Computed values

When a vacant oxygen site in Ba₂SrSeO₆ [Fm-3m] (under the most favorable growth conditions for the defect) is calculated with r2SCAN with HSE06 band edges (remark: further charges may be stable), the formation energy with the Fermi level at midgap is 2.09 eV. We ran DFT-r2SCAN on the P_Rh + Rh_P antisite pair in CoSb2-type rhodium diphosphide (charge: 0) and found that its formation energy of a pair of neighbouring anti-site defects is 3.92 eV. We ran DFT-r2SCAN on SrPtSn₂Si [I4mm] and found that its shear modulus is 36.4 GPa, its Young's modulus E is 94.6 GPa, its transverse contraction ratio is 0.30, its D_calc is 7.78 g cm⁻³, its B is 78.4 GPa and its universal anisotropic index is 0.09. We ran r2SCAN+D3(BJ) on C₁₅H₁₅N₃O₂ [P-1] and found that its computed smallest direct gap is 1.560 eV. When ZrSe₂ (zirconium(IV) selenide) [P2₁/m] is calculated with DFT-r2SCAN, the NN Zr–Se separation is 2.68 Å. We ran r2SCAN+U on Gd₂Ni₂O₅ [P4/mmm] (remark: has imaginary modes) and found that its softest phonon mode frequency (negative if unstable) is -231 cm⁻¹, its largest phonon frequency in the Brillouin zone is 751 cm⁻¹ and its highest zone-center longitudinal optical phonon frequency is 730 cm⁻¹. We ran TPSS on AlBN2 [P3m1] (at 5 GPa) and found that its mean atomic volume is 8.1 A^3/atom. We ran r2SCAN+rVV10 on Ba₃VS₅ [Pnma] (T = 300 K) and found that its κ_L along a in a single 100 nm grain is 0.67 W/m·K, its phonon thermal conductivity in the b direction inside one 100 nm grain is 0.77 W/m·K and its κ_L along c in a single 100 nm grain is 0.79 W/m·K. When Sr on Ag's site in AgCuIn2S4 [I-42m] (in the growth that favours it most) is calculated with r2SCAN with HSE06 band edges, the formation energy with the Fermi level at midgap is 1.19 eV. When AcAlSeO₆ [P312] is calculated with DFT-r2SCAN, the E_hull is 48 meV/atom, the cohesive energy (E_coh) is 5.32 eV per atom, the D_calc is 6.26 g cm⁻³ and the ΔH_f (incl. SOC) is -2.350 eV per atom. When MgWO₄ (magnesium tungsten oxide) [Pbcn] is calculated with DFT-r2SCAN, the magnesium electric field gradient (V_zz) is -1.38 ×10²¹ V/m², the (V_xx − V_yy)/V_zz at the Mg site is 0.64, the magnitude of the Mg quadrupole coupling constant is 6.63 MHz, the maximum magnesium nuclear quadrupole resonance (NQR) frequency is 1.86 MHz, the tungsten electric field gradient (V_zz) is -53.0 ×10²¹ V/m² and the (V_xx − V_yy)/V_zz at the W site is 0.32. When Gd₄Zr₃O₁₂ [P-1] is calculated with DFT-r2SCAN, the mean on-site force constant Φ_ii of Gd is 239 N/m, the mean on-site force constant Φ_ii of Zr is 323 N/m and the mean on-site force constant Φ_ii of O is 179 N/m. When CaCdSi [P4/nmm] is calculated with DFT-HSE06 (remark: doubtful: it includes the strain energy of another functional's geometry), the ΔE_f is -0.32 eV per atom. In the lab, SiC (4H, P63mc) shows a defect level above the valence band of 200 meV, or 0.2 eV (for Al, acceptor, approximate) and a defect level above the valence band of 0.23 eV (for Al, acceptor). When a substitutional aluminum impurity at the silicon site in 4H-carborundum [P6₃mc] (Wyckoff site 2b, x = 1/3, y = 2/3, z = 0.25) is calculated with DFT-HSE06 (remark: further charges may be stable), the (-1/0) level relative to the valence band maximum is 0.53 eV and the (-1/0) level's depth below the conduction band minimum is 2.62 eV. We ran r2SCAN+rVV10 on Ba2In2Bi5 [P4/mmm] and found that its unscreened Drude plasma energy is 4.56 eV, its minimum unscreened ħω_p over polarizations is 3.29 eV, its lowest plasmon excitation energy is 11.03 eV, its quasi-static Q_LSPR (−ε_1/ε_2) at 633 nm is 0.50, its solar-weighted absorptance of an optically thick sample is 33 % and its T_lum (film thickness 10 nm) is 24 %. When a substitutional tellurium impurity at the gallium site in hexagonal InGaO₃ [P6₃/mmc] (x_Te = 7.14%) is calculated with DFT-HSE06, the computed energy separation between the highest filled and lowest empty states is 0.000 eV. We ran r2SCAN+rVV10 on a R-3m CuAlO₂(01-12)/F-43m InP(110) stack and found that its ideal work of separation (W_sep) is 0.883 J/m^2, its shortest interatomic distance across the interface is 2.43 Å and its dipole-induced potential shift at the interface is -0.525 eV. We ran HSE06+BSE on CaB2SiO6 [R-3] and found that its lowest direct exciton binding energy is 1.384 eV, its energy of the lowest optically active exciton is 7.007 eV and its n_BSE(589 nm) is 1.786. When CoPdTeO6 [P-31c] is calculated with r2SCAN+U, the electron density-of-states effective mass is 7.9 m₀, the effective density of states for electrons at room temperature is 5.5e+20 cm⁻³, the energy difference from the first conduction band to the next with the same spin is 0.06 eV, the hole effective mass is 3.2 m₀, the valence-band density-of-states effective mass is 7.9 m₀ and the effective density of states in the valence band at room temperature is 5.6e+20 cm⁻³. When Heusler Ru2TaGa [Fm-3m] is calculated with DFT-r2SCAN, the bulk elastic modulus is 263 GPa. In experiments on PbU2S5 (orthorhombic), the density is 7.75 g/cm³ (calculated from X-ray cell). When PbU₂S₅ [P2₁/c] is calculated with DFT-r2SCAN, the E_hull is 0.0 meV/atom, the cohesive energy (E_coh) is 5.11 eV per atom, the D_calc is 7.52 g cm⁻³ and the ΔH_f (incl. SOC) is -1.509 eV per atom. In experiments on HfRu (Pm-3m), the formation enthalpy is -183.6 kJ/mol (calorimetry). We ran DFT-r2SCAN on B2 HfRu [Pm-3m] and found that its ΔE_f is -0.88 eV per atom. When Sr3Zn2Al3 [Cmcm] is calculated with DFT-r2SCAN, the volume-specific absorption cross-section σ_abs/V of a small sphere in H₂O (400–700 nm) is 18 μm²/μm³ and the volume-specific absorption cross-section σ_abs/V of a small sphere in H₂O (700–1350 nm) is 6.7 μm²/μm³. We ran r2SCAN+rVV10 on C₃H₆N₆O [P2₁/c] and found that its E_hull is 424 meV/atom, its cohesive energy (E_coh) is 4.24 eV per atom and its D_calc is 1.60 g cm⁻³.